Calculated properties

Measurements on TlAgTe2 (I-4m2) find a formation enthalpy of -71.51 kJ/mol (298 K, EMF). According to PBE+D3, TlAgTe2 (I-4m2) has a ΔH_f of -0.01 eV atom⁻¹.

According to LDA, CrMn2Ni5 (I4/mmm, no. 139) (remark: doubtful: it includes the strain energy of another functional's geometry) has a ΔH_f of 0.02 eV atom⁻¹.

At the r2SCAN+rVV10 level, ordered ZnTe0.8S0.2 (P3m1, no. 156) shows a ΔH_f of -0.57 eV atom⁻¹.

According to HSE06, ordered VZn0.5Hg1.5Ga (Fmmm, no. 69) has a ΔH_f of 0.16 eV atom⁻¹.